Q: What does r2SCAN+rVV10 give for the interface between CuZn(110) and MoSi2(001)?
A: The work of separation (WoS) is 2.71 J m-2, the work of adhesion (capped at twice the metal surface energy) is 2.71 J m-2, the wetting angle θ is 47 deg and the interfacial spacing d is 1.90 Å.

Task: estimate the r2SCAN result for MgNi12Ga3 (space group P4/mmm).
Answer: (ρλ)_max (worst transport axis) 23.9 ×10⁻¹⁶ Ω m² and spin polarization P of the electric current 14 %

Experiment gives LuFe4Al8 (I4/mmm) an ordered moment of 1.3 μB (for Fe).
Q: What does optB88-vdW give for LuFe4Al8 (space group I4/mmm)?
A: The density of electronic states g(E) within roughly 0.4 eV on either side of the Fermi level is 0.572 states/eV per atom, the spin polarisation near the Fermi level is -22.41 % and the largest local magnetic moment (spin contribution) is 1.345 μ_B.

Q: What does r2SCAN give for Li2Sc2NpS6 (space group C2/m)?
A: The electron effective mass along b is 1.6 m_0 and the m_e* along a is 4.9 m_0.

Task: estimate the r2SCAN result for BaCaAu2 (space group P63/mmc).
Answer: unscreened free-electron (Drude) plasma energy 3.31 eV, minimum Drude plasma frequency over polarization directions 2.84 eV, lowest plasmon frequency 6.96 eV, −ε_1/ε_2 at 633 nm 0.73, solar absorptance of an opaque sample 44 % and daylight transmittance of a 10 nm film 49 %

Task: estimate the r2SCAN result for Na2LiAu4 (space group R-3m).
Answer: ΔH_f -0.3 eV/atom

Task: estimate the r2SCAN+rVV10 result for cubic HfO2(111) covered by cubic GeTe(100).
Answer: work of interfacial separation 0.414 J m-2, shortest interatomic distance across the interface 1.93 Å and interfacial dipole energy 0.589 eV

Measurements on Li2C2 (Immm) find a volume of 11.99 Å³/atom (diffraction).
Q: What does r2SCAN give for Li2C2 (space group Immm)?
A: The atomic volume is 12 Å^3/atom.

Q: What does r2SCAN with HSE06 band edges give for interstitial H (H_{i}) in kyanite-type Al2GeO5 (in the growth limit that most favours this defect)?
A: The defect formation energy at mid-gap is 0.89 eV.

Q: What does r2SCAN+rVV10 give for Rb2PtS2 (space group Immm) (T/K = 600)?
A: The median MFP of heat-carrying phonons is 10 nm, the κ-weighted median phonon speed is 2.2 km s⁻¹ and the median lifetime of the phonons responsible for heat conduction is 4.8 ps.

When FeIn2S4 (spinel, Fd-3m) is measured, the Curie-Weiss temperature is -122 K (magnetic susceptibility).
Task: estimate the r2SCAN+rVV10 result for FeIn2S4 (space group I-42m).
Answer: asymptotic Curie temperature -41 K

Task: estimate the HSE06 result for Mo2CuAl3 (space group P63/mmc).
Answer: density of electronic states g(E) within roughly 0.4 eV on either side of the Fermi level 0.344 states/eV per atom

Q: What does r2SCAN give for LiBeNbO3 (space group P3m1)?
A: The theoretical density is 4.96 g cm⁻³, the energy above the lowest-energy combination of other phases is 74 meV/atom and the cohesive energy per atom is 6.05 eV/atom.

Q: What does HSE06 give for SrGe4Se5 (space group Immm)?
A: The calculated smallest direct gap is 1.031 eV.

Task: estimate the r2SCAN result for Ge-I.
Answer: avg. Bader charge (Ge) 0.00 e

Task: estimate the HSE06 result for MgSbO2F (space group P21/m) (ε = +2% along [001], all other strain components zero).
Answer: calculated band gap 4.4 eV

Task: estimate the r2SCAN result for Ti4V2C5 (space group C2/m).
Answer: magnetic moment per atom 0.0 μ_B/atom

Task: estimate the r2SCAN shifted to the HSE06 gap result for Rb2Sr2IrO6 (space group C2/m).
Answer: n(589 nm, E ⊥ ab) 2.10, RI at 589 nm (along a) 2.19 and RI at 589 nm (along b) 2.30

Q: What does HSE06, on the structure from r2SCAN, of the electrons alone, at long wavelengths give for RbLiMg5Zn2Te8 (space group C2)?
A: The HSE06 refractive index is 2.012 and the HSE06-calculated refractive-index anisotropy Δn is 0.340.

Task: estimate the r2SCAN result for Ba3Y2F12 (space group P4/mbm).
Answer: elastic stiffness constant C11 87.5 GPa, elastic stiffness constant C12 42.3 GPa, elastic stiffness constant C13 45.0 GPa, elastic stiffness constant C33 113 GPa, elastic stiffness constant C44 20.6 GPa and elastic stiffness constant C66 22.5 GPa

Q: What does PET-OMat-S (machine-learned potential) give for LaY2Co2B2O3 (space group I4/mmm) (ε_biax = -0.5% in the (001) plane)?
A: The strain energy is 0.536 meV/atom and the avg. in-plane stress (+ = tension) is -1.364 GPa.

Task: estimate the SCAN0 result for B3P2As (space group Pmm2) (at 4 GPa).
Answer: calculated smallest direct gap 2.778 eV

Q: What does r2SCAN give for Ag5Pb2O6 (space group P-31m)?
A: The ΔH_f is -0.6 eV/atom.

Q: What does r2SCAN give for Sr2MgIr4Ge3 (space group P-4m2)?
A: The unscreened free-electron (Drude) plasma energy is 3.57 eV, the minimum Drude plasma frequency over polarization directions is 3.42 eV, the lowest plasmon frequency is 14.88 eV, the solar absorptance of an opaque sample is 45 %, the daylight transmittance of a 10 nm film is 26 % and the width of the hyperbolic frequency range is 0.00 eV.

Task: estimate the r2SCAN result for Pt3CuB (space group R-3m).
Answer: (ρλ)_max (worst transport axis) 11.6 ×10⁻¹⁶ Ω m²

Task: estimate the r2SCAN result for LaMnInS3 (space group Pnma).
Answer: average spin moment per Mn atom including induced moments 4.89 μ_B

Q: What does r2SCAN give for ZrTiCr4 (space group F-43m)?
A: The CIELAB lightness L* is 81, the a* value is 2, the yellowness (b*) is 2 and the C*_ab is 3.

Q: What does r2SCAN give for Dy2Fe12P7 (space group Pm)?
A: The bulk modulus B_0 is 125 GPa.

Q: What does r2SCAN+rVV10 give for NaLi2PuCl8 (space group P-1)?
A: The energy above the ground-state hull is 93 meV/atom, the cohesive energy per atom is 3.44 eV/atom, the theoretical density is 3.10 g cm⁻³ and the heat of formation with spin-orbit effects included is -1.911 eV/atom.

Task: estimate the r2SCAN result for Fe2MnSn (space group I4mm).
Answer: unscreened free-electron (Drude) plasma energy 1.71 eV, minimum Drude plasma frequency over polarization directions 1.60 eV, lowest plasmon frequency 16.26 eV, solar absorptance of an opaque sample 44 %, daylight transmittance of a 10 nm film 21 % and width of the hyperbolic frequency range 0.00 eV

Task: estimate the r2SCAN result for Ba2LaTaO6 (space group R-3) (ε_biax = -2% in the (0001) plane) (remark: without LO-TO splitting).
Answer: top zone-centre optical mode 807 cm-1

Q: What does r2SCAN give for Y2RuPt3Ge4 (space group P-4m2) (remark: metallic, and in good metals electrons carry most of the heat)?
A: The bulk modulus divided by modulus of rigidity is 3.03, the longitudinal sound velocity is 4.57 km s⁻¹, the sound velocity v_T (shear mode) is 2.19 km s⁻¹, the mean sound velocity v_m is 2.46 km s⁻¹, the Debye temperature θ_D is 279 K and the minimum lattice thermal conductivity is 0.72 W m-1 K-1.